Computed values

At the LDA level, TlInS₂ (I4/mcm) shows a calculated minimum direct band gap of 0.599 eV. In the lab, TlInS2 (layered, C2/c) shows a smallest direct gap of 2.58 eV (10 K, absorption and reflection spectroscopy).
According to LDA, YPb₃ (Pm3̄m) (remark: doubtful) has a D(E) averaged from about 0.2 eV below to about 0.2 eV above EF of 0.524 states/eV per atom and a mean magnitude of the group velocity on the Fermi surface of 6.135 10⁵ m/s.
At the r2SCAN+rVV10 level, Th₅Sb₄ (P6₃/mcm) shows a ΔEf of -0.98 eV/atom.
According to r²SCAN, cubic BAs (F4̄3m) has a conduction-band effective mass of 0.28 m_0.
At the r²SCAN level, YSc₂NbN₄ (I4/mmm) shows a crystal density of 5.74 g/cm3, a decomposition energy (negative if stable) of 137 meV atom⁻¹, an atomization energy per atom of 6.55 eV/atom and a D(EF) of 0.30 per eV per atom.
At the the RPA on formation and cohesion (on PBEsol's orbitals) level, Ni2GaAl (Fm-3m) shows a compound formation energy from RPA total energies of -0.49 eV/atom.
According to r²SCAN, Sr3PbN (Pnma) has a magnetic moment of 0.00 Bohr magnetons per atom.
At the RPBE level, LaYCr₂O₆ (R3) (external pressure of 2.5 GPa) shows a magnetic moment of 0.00 Bohr magnetons per atom.
According to PBEsol, YScGaN₃ (P3m1) (remark: without LO-TO splitting) has a top zone-centre optical mode of 613 cm⁻¹.
According to r2SCAN+U+rVV10, LiMnRuBr₆ (P2/m) has a crystal density of 4.67 g/cm3 and a decomposition energy (negative if stable) of 11 meV atom⁻¹.
At the r²SCAN level, CaRu₂P₂ (I4/mmm) shows an ω_log (r2SCAN) of 19.1 meV and a r2SCAN product λ⟨ω²⟩ of EPC constant and mean square phonon frequency of 209 meV².
At the r2SCAN+rVV10 level, Ag3CuF6 (R-3) shows an E(lowest non-FM order) − E(FM) of -20 meV per magnetic atom.
At the r²SCAN level, YbSc₂ (I4/mmm) shows a cell volume per atom of 27.6 Å3/atom.
According to SCAN, Ge₃C (P4̄m2) has a calculated energy gap of 0.00 eV.
At the r²SCAN level, Li₈SO₃ (Pm3̄m) (remark: doubtful: it includes the strain energy of another functional's geometry) shows a mixing enthalpy with respect to Fm3̄m Li₂O and Fm3̄m Li₂S of 121.7 meV atom⁻¹.
According to r²SCAN, TiRhGa (F4̄3m) has a ΔEf of -0.55 eV/atom.
According to PBE+D3(BJ), a nanosheet of Sn₂S₃Se (Pm) (layer count 1) has an energy of cleavage of 0.33 J m-2.
According to r²SCAN, KMn₄Sb₃ (P4/mmm) has a crystal density of 4.84 g/cm3, a decomposition energy (negative if stable) of -2 meV atom⁻¹ and an atomization energy per atom of 3.01 eV/atom.
According to r²SCAN, RbMnIO₆ (P312) has a magnetic moment of 0.00 Bohr magnetons per atom.
According to LDA, MgHgS2 (P-4m2) (+2% biaxial strain in the (001) plane, other dimensions held) has a total energy per atom referenced to zero strain of 7.699 meV atom⁻¹ and a mean in-plane normal stress in the tension-positive convention of 2.560 GPa.
At the r2SCAN+rVV10 level, Cs₂KAu₃Bi₂ (R3̄m) shows a crystal density of 7.91 g/cm3 and an atomization energy per atom of 2.81 eV/atom.
According to HSE06, Tl2YCuTe3 (P63/mmc) has a calculated energy gap of 0.79 eV.
At the r²SCAN level, Hf5NiOs4 (P4/mmm) shows a ΔEf of -0.69 eV/atom.
At the PBEsol level, a neutral Ge-site vacancy (V_Ge) in orthorhombic PdGe (32-atom host supercell, Ge-rich regime) shows a formation energy E_f of 1.57 eV.